Computed values

ScZrC (space group P21/c) by r²SCAN => calculated band-gap energy 0.00 eV
tetragonal lanthanum ditelluride (space group P4/nmm), without spin polarization by r2SCAN+rVV10 => average volume per atom 31.8 Å3/atom; vs lab value: LaTe2 (P4/nmm): volume = 31.74 Å³/atom (diffraction)
monoclinic SrMgAsO4F (space group C2/c), cell parameters taken from CaMgAsO4F by r²SCAN => low-frequency dielectric constant 8.5
orthorhombic HoCrB4 (space group Pbam) by r²SCAN => density of states at the Fermi level 0.038 per eV per atom
tetragonal AgCoAsO4 (space group I-4) by r2SCAN+U => compression modulus 66 GPa
orthorhombic FeAs2 (010) on top of rhombohedral Ga2O3 (0001) by r2SCAN+rVV10 with HSE06 band edges => valence band offset of the film with respect to the substrate 1.37 eV, conduction band offset of the film with respect to the substrate -1.95 eV
rhombohedral ordered Ga1.5Al0.5O3 (space group R-3), Al self-interstitial (Al_{i}), at the chemical potential limit most favorable to the defect by r2SCAN with HSE06 band edges (remark: further charges may be stable) => ΔEf(q = +3) with the Fermi energy at the VBM -7.52 eV
tetragonal TiPd2Pt (space group P4/mmm) by r²SCAN => density of states at the Fermi level 0.22 per eV per atom
monoclinic CsScS2 (space group C2/c) by HSE => calculated band-gap energy 3.58 eV
BaSrAg2P2 (space group P-3m1), holes by HSE06 with spin–orbit coupling => max. power factor/τ (T = 300 K) 5.3 ×10¹⁰ W/(m K² s), max. power factor/τ (T = 600 K) 14 ×10¹⁰ W/(m K² s), max. power factor/τ (T = 900 K) 25 ×10¹⁰ W/(m K² s)
orthorhombic HfSnS3 (space group Pnma), p-type conduction by r2SCAN with spin–orbit coupling (remark: The undoped crystal's own electrons and holes change the coefficient by 10 μV/K or more up to 10¹⁸ per cm³ at 900 K, and the second set's often at heavier doping and lower temperature too. Those values hang on the gap, and on giving electrons and holes the same relaxation time. r2SCAN usually makes a gap too narrow. HSE06 gives these bands a gap of 1.67 eV) => absolute Seebeck coefficient S(T = 600 K) at doping level N = 1e+18 cm⁻³ 590 uV/K, absolute Seebeck coefficient S(T = 600 K) at doping level N = 1e+19 cm⁻³ 393 uV/K, absolute Seebeck coefficient S(T = 600 K) at doping level N = 1e+20 cm⁻³ 203 uV/K, absolute Seebeck coefficient S(T = 600 K) at doping level N = 1e+21 cm⁻³ 56 uV/K
trigonal Ge3S2Se4 (space group P-3m1) by LDA (VWN) => electronic DOS in a window of about ±0.2 eV centered on the Fermi energy 0.235 states/eV per atom